Task: estimate the optPBE-vdW result for AgHg2BSe4 (I-4) (-1.6% biaxial strain in the (001) plane) (remark: without LO-TO splitting).
Answer: ω_max(Γ) 508 cm^-1

Q: What does r²SCAN+rVV10 give for C6H4Br2 (P21/c) (remark: without LO-TO splitting)?
A: The ω_max(Γ) is 3191 cm^-1.

Task: estimate the r2SCAN result for ScNaS2 (R-3m, No. 166) (remark: without LO-TO splitting).
Answer: ω_max(Γ) 345 cm^-1

Task: estimate the r²SCAN+U result for KGe2V3O9 (P63/mmc) (remark: without LO-TO splitting).
Answer: ω_max(Γ) 1019 cm^-1

Task: estimate the r2SCAN result for PdNa2C2 (P-3m1, No. 164) (remark: without LO-TO splitting).
Answer: ω_max(Γ) 1885 cm^-1
As measured, it has a highest zone-centre phonon of 1862 cm⁻¹ (powder, Raman).

Q: What does PBEsol give for MoW2TaAs4 (Pmm2, No. 25) (remark: without LO-TO splitting)?
A: The ω_max(Γ) is 283 cm^-1.

Task: estimate the MACE-MPA-0 (machine-learned potential) result for Ga2Ir2Y (I4/mmm, No. 139) (remark: without LO-TO splitting).
Answer: ω_max(Γ) 254 cm^-1

Task: estimate the vdW-DF3-opt1 result for ordered Mg0.5Hg0.5Te (P-4m2, No. 115) (remark: without LO-TO splitting).
Answer: ω_max(Γ) 249 cm^-1

Q: What does MACE-MPA-0 (machine-learned potential) give for Ti5Ru4Al (P4/mmm) (remark: without LO-TO splitting)?
A: The ω_max(Γ) is 334 cm^-1.

Task: estimate the r2SCAN result for Ca4PdO6 (R-3c) (remark: without LO-TO splitting).
Answer: ω_max(Γ) 600 cm^-1

Q: What does r2SCAN give for Ca6Mg2N (Fm-3m) (remark: without LO-TO splitting)?
A: The ω_max(Γ) is 336 cm^-1.

Q: What does PBEsol give for Cu2AgPt (P4mm, No. 99) (remark: without LO-TO splitting)?
A: The ω_max(Γ) is 239 cm^-1.

Q: What does PBEsol give for Zr5HfSe6 (P-62m, No. 189) (remark: without LO-TO splitting)?
A: The ω_max(Γ) is 277 cm^-1.

Q: What does PET-MAD-S 1.6 (machine-learned potential) give for AlGa3BN5 (R3m, No. 160) (remark: without LO-TO splitting)?
A: The ω_max(Γ) is 1128 cm^-1.

Q: What does HSE06 give for NiAs-type titanium monosulphide (+4.5% shear strain between [11-20] and [1-100]) (remark: without LO-TO splitting)?
A: The ω_max(Γ) is 355 cm^-1.

Q: What does HSE06 give for δ-Ni2Al3 (+0.75% shear strain between [0001] and [11-20]) (remark: without LO-TO splitting)?
A: The ω_max(Γ) is 377 cm^-1.

Q: What does PBEsol give for Be4Cd2SOTe4 (C2, No. 5) (remark: without LO-TO splitting)?
A: The ω_max(Γ) is 738 cm^-1.

Task: estimate the PBEsol result for Y3Sc2Al2N7 (R-3m) (remark: without LO-TO splitting).
Answer: ω_max(Γ) 645 cm^-1

Q: What does PBEsol give for In2Mg2O5 (R3m, No. 160) (remark: without LO-TO splitting)?
A: The ω_max(Γ) is 667 cm^-1.

Q: What does SevenNet-0 (machine-learned potential) give for NiZnYGe2 (I-4m2, No. 119) (remark: without LO-TO splitting)?
A: The ω_max(Γ) is 218 cm^-1.

Q: What does PET-OMAD-S (machine-learned potential) give for ordered Sc0.25Ga0.25Al0.5N (Cmmm, No. 65) (+1.5% uniaxial strain along [100], other dimensions held) (remark: without LO-TO splitting)?
A: The ω_max(Γ) is 721 cm^-1.

Task: estimate the PBEsol result for CuSrGe3 (I4mm, No. 107) (remark: without LO-TO splitting).
Answer: ω_max(Γ) 224 cm^-1

Q: What does r²SCAN+D3(BJ) give for C4O6 (P2_1/c, No. 14) (remark: without LO-TO splitting)?
A: The ω_max(Γ) is 1920 cm^-1.

Q: What does PBEsol give for PdK2S2 (Cmc2_1, No. 36) (remark: without LO-TO splitting)?
A: The ω_max(Γ) is 327 cm^-1.

Q: What does r²SCAN+U give for MnLi2P4O12 (Pnma, No. 62) (remark: has imaginary modes; without LO-TO splitting)?
A: The ω_max(Γ) is 1349 cm^-1.

Task: estimate the PET-OMat-S (machine-learned potential) result for ordered CuGaSe0.5Te1.5 (C2, No. 5) (-1.2% biaxial strain in the (001) plane) (remark: without LO-TO splitting).
Answer: ω_max(Γ) 213 cm^-1

Task: estimate the PET-MAD-S 1.6 (machine-learned potential) result for PbSn2Si5 (P-42m, No. 111) (-2.25% uniaxial strain along [001], other dimensions held) (remark: without LO-TO splitting).
Answer: ω_max(Γ) 436 cm^-1

Task: estimate the r²SCAN+rVV10 result for GaBa2LiS4 (P2_1/m, No. 11) (remark: without LO-TO splitting).
Answer: ω_max(Γ) 424 cm^-1

Q: What does PBEsol give for magnesium hexafluorostannate (MgSnF6) (Fm-3m, No. 225) (at 4 GPa) (remark: without LO-TO splitting)?
A: The ω_max(Γ) is 681 cm^-1.

Task: estimate the r2SCAN result for Li2ZnSiS2Te2 (C2) (remark: without LO-TO splitting).
Answer: ω_max(Γ) 504 cm^-1

Task: estimate the r2SCAN result for CrSn4 (Im-3m) (on the lattice of CrAl4) (remark: without LO-TO splitting).
Answer: ω_max(Γ) 433 cm^-1

Q: What does r2SCAN give for CaSrNI (P6_3mc, No. 186) (remark: without LO-TO splitting)?
A: The ω_max(Γ) is 445 cm^-1.